{"formula": "YBiV2O8", "sg": "I-4m2, tetragonal", "measured": "Bi0.5Y0.5VO4 (alloy, I41/amd): band gap = 2.7 eV (diffuse reflectance onset)", "xc": "hybrid DFT (HSE06)", "computed band gap Eg [eV]": 4.0}